Formula; Symmetry; System; experiment; Functional; Band gap calculated within the local density approximation [eV]
C15 CaNi2; Fd-3m; compare: elements; band gap = 0 eV (a metal, no gap); LDA; 0.00
YCoGa5; P4/mmm; compare: unasked; band gap = 0 eV (a metal, no gap); LDA; 0.00
Ti2ZnN; P63/mmc; compare: structure; -; LDA; 0.00
Mg3Ti4Nb2N9; I41/a; compare: mixture; -; LDA; 0.00
Li2CuRe3O12; P-1; compare: mixture; -; LDA; 2.07
Hf3Co4NiB2; P4/mbm; compare: elements; -; LDA; 0.00
Al3B2P3O12(PO4)2; I-4; compare: mixture; -; LDA; 5.95
LiSr2FeN2; P42/mnm; compare: mixture; -; LDA; 0.00